Calculated properties

Q: What does GFN1-xTB (tight binding) give for hexagonal TiO (P-62m, No. 189) (+1.5% isotropic strain within the (0001) plane)?
A: The volume is 10.3 Å³ per atom.
As measured, unstrained TiO (Fm-3m) has a volume of 9.89 Å³/atom (diffraction).

Q: What does r²SCAN give for orthorhombic Zr3O3N2 (Cmcm, No. 63)?
A: The strongest infrared line is 434 cm-1, the strongest infrared line's intensity is 4933 km/mol, the total infrared intensity is 13471 km/mol and the highest polar longitudinal frequency is 782 cm-1.

Task: estimate the r²SCAN+rVV10 result for monoclinic SrYScTe4 (P2/m, No. 10) (at T = 600 K).
Answer: lattice thermal conductivity within one 100 nm grain (a) 1.5 W/(m K), lattice thermal conductivity within one 100 nm grain (b) 1.6 W/(m K) and lattice thermal conductivity within one 100 nm grain (c) 0.98 W/(m K)

Q: What does r²SCAN+rVV10 give for monoclinic C9H16BNS (Cc, No. 9)?
A: The mean Bader basin volume (C) is 10.6 Å³, the mean Bader basin volume (H) is 7.1 Å³, the mean Bader basin volume (B) is 2.9 Å³, the mean Bader basin volume (N) is 8.2 Å³ and the mean Bader basin volume (S) is 28.2 Å³.